We ran r2SCAN+rVV10 on EuYbH2I2 (P4mm, No. 99) and found that its m_e* in the ab plane is 0.39 mₑ and its effective electron mass in the c direction is 0.38 mₑ.
When K2OsCOBr5 (Pnma, No. 62) is calculated with r2SCAN+rVV10, the net spin moment is 0.0 Bohr magnetons per atom.
When C11H18N2O2 (P-1, No. 2) is calculated with r2SCAN+rVV10 shifted to the HSE06 gap, the index of refraction at 589 nm along a principal axis tilted 3° from a is 1.59, the refractive index n_c at 589 nm is 1.64 and the RI at 589 nm (⊥ ac plane) is 1.68.
When the LiSrYS3(1 0 1) surface (Pnma, No. 62) is calculated with r2SCAN meta-GGA, the surface ionization energy is 5.5 eV.
When a-Ga14Ge17Sb19S50 is calculated with HSE06 hybrid DFT (remark: a learned potential made the glass), the calculated E_gap (excl. tail states) is 2.093 eV.
When Ba3ReO5Cl2 (Cmcm, No. 63) is calculated with r2SCAN meta-GGA, the enthalpy of formation is -2.7 eV per atom.
In the lab, Ga (Cmcm) shows a volume of 18.63 Å³/atom (220 K, diffraction). When gallium (Pa-3, No. 205) is calculated with r2SCAN meta-GGA, the average volume per atom is 19 Å³ per atom.
We ran r2SCAN+rVV10 on C12H9BrN2 (P-1, No. 2) and found that its number of electrons in occupied 2p states per C atom is 2.7, its normalized first moment of the occupied C 2p projected density of states about the VBM is -5.10 eV, its number of electrons in occupied 1s states per H atom is 0.7, its normalized first moment of the occupied H 1s projected density of states about the VBM is -5.89 eV, its number of electrons in occupied 2p states per N atom is 3.4 and its normalized first moment of the occupied N 2p projected density of states about the VBM is -5.53 eV.
We ran r2SCAN meta-GGA on Ti3C2Sb (P6_3/mmc, No. 194) and found that its K_0 is 169 GPa.
We ran PBEsol+U on Mn2Sc2O7 (Fd-3m) (remark: without LO-TO splitting) and found that its highest optical phonon frequency at Γ is 747 cm^-1.
When ZnCo3S4 (P-4m2, No. 115) is calculated with r2SCAN meta-GGA, the enthalpy of formation is -0.6 eV per atom.
When Ca2LaRuO6 (Pc) is calculated with r2SCAN meta-GGA, the splitting between the top valence band and the next same-spin band is 0.00 eV.
Experiment gives CaMg(CO3)2 (R-3) a C33 of 112.8 GPa (ultrasonic) and a C44 of 39.8 GPa (ultrasonic). When dolomite (calcium magnesium carbonate) is calculated with SCAN, the elastic modulus C33 is 121 GPa, the elastic modulus C44 is 45.0 GPa and the elastic modulus C66 is 72.8 GPa.
When MgV4O4(PO4)4 (P-1, No. 2) is calculated with r2SCAN+U, the hole effective density of states (Nv) at 300 K is 9.5e+19 cm^-3, the splitting between the top valence band and the next same-spin band is 0.11 eV and the ΔE to VB top of opposite spin is 1.42 eV.
We ran r2SCAN meta-GGA on Ti9InAl2 (P4/mmm, No. 123) and found that its C11 is 144 GPa, its C12 is 72.8 GPa, its C13 is 83.1 GPa, its C33 is 152 GPa, its C44 is 94.4 GPa and its C66 is 95.5 GPa.
When the O_i defect in hexagonal perovskite Ba5Ta4O15 (in the growth that favours it most) is calculated with r2SCAN with HSE06 band edges, the defect formation energy of the -2 charge state for E_F at the valence band edge is 9.40 eV.